Task: estimate the r²SCAN result for TaRhPt₂ [#38].
Answer: distance to the convex hull 19 meV per atom, atomization energy per atom 6.92 eV per atom, DOS at the Fermi level 0.31 per eV per atom, Sommerfeld parameter γ from the bare DOS at EF 2.92 mJ/(mol K²), density 18.43 g/cm³ and ΔHf (incl. SOC) -0.725 eV per atom

Q: What does r²SCAN give for Hf2ZrIrAu2Al3 [Amm2]?
A: The distance to the convex hull is 0.0 meV per atom, the atomization energy per atom is 5.63 eV per atom, the DOS at the Fermi level is 0.43 per eV per atom, the Sommerfeld parameter γ from the bare DOS at EF is 9.00 mJ/(mol K²), the density is 11.51 g/cm³ and the ΔHf (incl. SOC) is -0.865 eV per atom.

Task: estimate the r²SCAN result for Sc₂Rh₃Al [#123].
Answer: distance to the convex hull 50 meV per atom, atomization energy per atom 5.74 eV per atom, DOS at the Fermi level 0.26 per eV per atom, Sommerfeld parameter γ from the bare DOS at EF 3.60 mJ/(mol K²) and density 7.65 g/cm³

Task: estimate the r²SCAN result for LaMg₂Zn₂Sn₂ [#166].
Answer: distance to the convex hull 119 meV per atom, atomization energy per atom 2.74 eV per atom, DOS at the Fermi level 0.26 per eV per atom, Sommerfeld parameter γ from the bare DOS at EF 4.27 mJ/(mol K²), density 5.76 g/cm³ and ΔHf (incl. SOC) -0.337 eV per atom

Q: What does PET-MAD, harmonic, at constant volume, on a structure that the potential relaxed and DFT didn't give for In₂AsN [#4]?
A: The harmonic heat capacity at 298 K by a learned potential is 87.2 J/(mol K).

Task: estimate the r²SCAN result for Mg₂SiO₄ (magnesium orthosilicate) [#36].
Answer: constant-volume heat capacity at 50 K 5.6 J/(mol K), constant-volume heat capacity at 100 K 27.3 J/(mol K), constant-volume heat capacity at 200 K 81.2 J/(mol K), constant-volume heat capacity at 298 K 116.9 J/(mol K), constant-volume heat capacity at 600 K 156.1 J/(mol K) and constant-volume heat capacity at 1000 K 167.3 J/(mol K)
Measurements on Mg2SiO4 (olivine, Pnma) find a heat capacity of 118.6 J/(mol K) (single crystal, 298 K, adiabatic calorimetry).

Q: What does r²SCAN give for PdAs2O6 [P-31m]?
A: The vibrational entropy S_vib at T = 50 K is 6.3 J/(mol K), the vibrational entropy S_vib at T = 100 K is 27.9 J/(mol K), the vibrational entropy S_vib at T = 200 K is 83.7 J/(mol K), the vibrational entropy S_vib at T = 298 K is 137.7 J/(mol K), the vibrational entropy S_vib at T = 600 K is 264.6 J/(mol K) and the vibrational entropy S_vib at T = 1000 K is 371.7 J/(mol K).

Q: What does r²SCAN give for α-sodium aluminum hydride (NaAlH4)?
A: The vibrational entropy S_vib at T = 50 K is 6.0 J/(mol K), the vibrational entropy S_vib at T = 100 K is 24.0 J/(mol K), the vibrational entropy S_vib at T = 200 K is 57.0 J/(mol K), the vibrational entropy S_vib at T = 298 K is 84.0 J/(mol K), the vibrational entropy S_vib at T = 600 K is 149.4 J/(mol K) and the vibrational entropy S_vib at T = 1000 K is 211.8 J/(mol K).
Experiment gives it a standard entropy of 124 J/(mol K) (298.15 K).

Task: estimate the r2SCAN+rVV10, quasi-harmonic to first order, at constant pressure, with the electrons' part, if any result for chalcopyrite silver aluminium telluride (AgAlTe2).
Answer: r2SCAN-calculated heat capacity Cp at 300 K 94.8 J/(mol K)

Task: estimate the PBEsol+DMFT result for ThCr2Si2-type BaRh₂As₂.
Answer: Sommerfeld coefficient γ 8.775 mJ/(mol K²)

Task: estimate the r²SCAN result for Y₂Pt₄ZnSi₃ [#115].
Answer: distance to the convex hull 0.0 meV per atom, atomization energy per atom 5.76 eV per atom, DOS at the Fermi level 0.44 per eV per atom, Sommerfeld parameter γ from the bare DOS at EF 10.4 mJ/(mol K²), density 10.6 g/cm³ and ΔHf (incl. SOC) -1.104 eV per atom

Q: What does r²SCAN give for CaAl2Si2 [P-3m1]?
A: The constant-volume heat capacity at 50 K is 16.0 J/(mol K), the constant-volume heat capacity at 100 K is 53.5 J/(mol K), the constant-volume heat capacity at 200 K is 95.0 J/(mol K), the constant-volume heat capacity at 298 K is 109.5 J/(mol K), the constant-volume heat capacity at 600 K is 120.5 J/(mol K) and the constant-volume heat capacity at 1000 K is 123.0 J/(mol K).

Task: estimate the GGA-PBEsol result for anti-CdI2-type dititanium oxide (Ti2O).
Answer: 298.15 K entropy 58.20 J/(mol K)

Task: estimate the r2SCAN+U result for Am₂TaVO₆ [#14].
Answer: distance to the convex hull 0.0 meV per atom, DOS at the Fermi level 0.76 per eV per atom, Sommerfeld parameter γ from the bare DOS at EF 17.9 mJ/(mol K²), density 10.65 g/cm³ and ΔHf (incl. SOC) -3.128 eV per atom

Q: What does PBEsol+DMFT give for Nb₆CN₅ [#38]?
A: The Sommerfeld coefficient γ is 4.84 mJ/(mol K²).

Q: What does r²SCAN give for YAuSn [P63mc]?
A: The distance to the convex hull is 51 meV per atom, the atomization energy per atom is 4.51 eV per atom, the DOS at the Fermi level is 0.12 per eV per atom, the Sommerfeld parameter γ from the bare DOS at EF is 0.84 mJ/(mol K²), the density is 9.51 g/cm³ and the ΔHf (incl. SOC) is -0.932 eV per atom.

Q: What does r2SCAN+rVV10 give for ordered Cd₀.₅Zn₀.₅Se [#8]?
A: The constant-volume heat capacity at 50 K is 19.2 J/(mol K), the constant-volume heat capacity at 100 K is 35.2 J/(mol K), the constant-volume heat capacity at 200 K is 45.2 J/(mol K), the constant-volume heat capacity at 298 K is 47.6 J/(mol K), the constant-volume heat capacity at 600 K is 49.4 J/(mol K) and the constant-volume heat capacity at 1000 K is 49.6 J/(mol K).

Q: What does r2SCAN+rVV10 give for Cs₂Au₂TiTe₄ [#21]?
A: The constant-volume heat capacity at 50 K is 133.2 J/(mol K), the constant-volume heat capacity at 100 K is 184.5 J/(mol K), the constant-volume heat capacity at 200 K is 211.5 J/(mol K), the constant-volume heat capacity at 298 K is 217.8 J/(mol K), the constant-volume heat capacity at 600 K is 223.2 J/(mol K) and the constant-volume heat capacity at 1000 K is 224.1 J/(mol K).

Q: What does PBEsol+DMFT at 600 K with a fixed double counting give for V₃MnFe₂C [#227] (double counting: fixed, bands: pbesol, kelvin: 600)?
A: The percentage of magnetic-ion-derived states at the poorer edge of the DMFT gap Eg, reported as 0 if Eg is zero or set by a wide band is 0.00 % and the electronic heat capacity coefficient by DMFT is 17.5 mJ/(mol K²).

Task: estimate the PBEsol+DMFT result for TiW₂Mn [#129].
Answer: Sommerfeld coefficient γ 5.728 mJ/(mol K²)

Q: What does r2SCAN+rVV10 give for ordered W₀.₇₅Mo₀.₂₅Te₁.₅Se₀.₅ [#187]?
A: The constant-volume heat capacity at 50 K is 22.8 J/(mol K), the constant-volume heat capacity at 100 K is 48.9 J/(mol K), the constant-volume heat capacity at 200 K is 66.3 J/(mol K), the constant-volume heat capacity at 298 K is 70.8 J/(mol K), the constant-volume heat capacity at 600 K is 73.8 J/(mol K) and the constant-volume heat capacity at 1000 K is 74.4 J/(mol K).

Task: estimate the PBEsol+DMFT result for cubic MgTi₂O₄ (+1.2% uniaxial strain along [111]).
Answer: Sommerfeld coefficient γ 20.748 mJ/(mol K²)

Task: estimate the r2SCAN+U result for KMo₅O₁₃ [#4].
Answer: constant-volume heat capacity at 50 K 51 J/(mol K), constant-volume heat capacity at 100 K 144 J/(mol K), constant-volume heat capacity at 200 K 285 J/(mol K), constant-volume heat capacity at 298 K 361 J/(mol K), constant-volume heat capacity at 600 K 439 J/(mol K) and constant-volume heat capacity at 1000 K 460 J/(mol K)

Q: What does r²SCAN give for Ca₃La₃Pd₄ [#38]?
A: The distance to the convex hull is 20 meV per atom, the atomization energy per atom is 4.10 eV per atom, the DOS at the Fermi level is 0.73 per eV per atom, the Sommerfeld parameter γ from the bare DOS at EF is 17.2 mJ/(mol K²) and the density is 5.96 g/cm³.

Task: estimate the r²SCAN result for CuIn₂S₄ [#82].
Answer: constant-volume heat capacity at 50 K 55.3 J/(mol K), constant-volume heat capacity at 100 K 100.8 J/(mol K), constant-volume heat capacity at 200 K 146.3 J/(mol K), constant-volume heat capacity at 298 K 160.3 J/(mol K), constant-volume heat capacity at 600 K 170.8 J/(mol K) and constant-volume heat capacity at 1000 K 173.6 J/(mol K)

Task: estimate the ab initio molecular dynamics (r2SCAN, at a learned potential's melting point) result for C54 titanium disilicide (TiSi2).
Answer: enthalpy of fusion from ab initio molecular dynamics 99.9 kJ/mol, volume expansion on melting ΔV/Vs 10.5 %, volume per atom of the crystalline phase at the predicted melting temperature (DFT-MD) 15.07 Å³/atom, melt density from ab initio molecular dynamics at the calculated melting temperature 3.46 g/cm³, mean self-diffusion coefficient D of the liquid at the calculated melting temperature from ab initio molecular dynamics 3.1 10⁻⁵ cm²/s and electronic DOS at EF of the melt from ab initio molecular dynamics at the calculated melting temperature 0.63 per eV and atom

Q: What does r²SCAN give for La₈Co₂In [#12]?
A: The distance to the convex hull is 63 meV per atom, the atomization energy per atom is 4.06 eV per atom, the DOS at the Fermi level is 0.95 per eV per atom, the Sommerfeld parameter γ from the bare DOS at EF is 24.5 mJ/(mol K²) and the density is 6.76 g/cm³.

Q: What does PBEsol+DMFT at 600 K with a fixed double counting give for Ti3Tc2Sn [P4/mmm]?
A: The percentage of magnetic-ion-derived states at the poorer edge of the DMFT gap Eg, reported as 0 if Eg is zero or set by a wide band is 0.00 % and the electronic heat capacity coefficient by DMFT is 5.04 mJ/(mol K²).

Task: estimate the r2SCAN+rVV10 result for CuAuIn₂Te₄ [#82].
Answer: vibrational entropy S_vib at T = 50 K 80.8 J/(mol K), vibrational entropy S_vib at T = 100 K 172.0 J/(mol K), vibrational entropy S_vib at T = 200 K 294.4 J/(mol K), vibrational entropy S_vib at T = 298 K 370.4 J/(mol K), vibrational entropy S_vib at T = 600 K 508.0 J/(mol K) and vibrational entropy S_vib at T = 1000 K 609.6 J/(mol K)

Q: What does r²SCAN give for ZrGaAl₆ [#65]?
A: The distance to the convex hull is 121 meV per atom, the atomization energy per atom is 3.91 eV per atom, the DOS at the Fermi level is 0.37 per eV per atom, the Sommerfeld parameter γ from the bare DOS at EF is 7.04 mJ/(mol K²) and the density is 3.95 g/cm³.

Q: What does r²SCAN give for KNd(SO₄)₂ [#2]?
A: The constant-volume heat capacity at 50 K is 44 J/(mol K), the constant-volume heat capacity at 100 K is 101 J/(mol K), the constant-volume heat capacity at 200 K is 161 J/(mol K), the constant-volume heat capacity at 298 K is 199 J/(mol K), the constant-volume heat capacity at 600 K is 258 J/(mol K) and the constant-volume heat capacity at 1000 K is 282 J/(mol K).

Task: estimate the r²SCAN result for Sc₄ZnGa₃ [#25].
Answer: distance to the convex hull 44 meV per atom, atomization energy per atom 3.85 eV per atom, DOS at the Fermi level 0.66 per eV per atom, Sommerfeld parameter γ from the bare DOS at EF 12.40 mJ/(mol K²) and density 4.86 g/cm³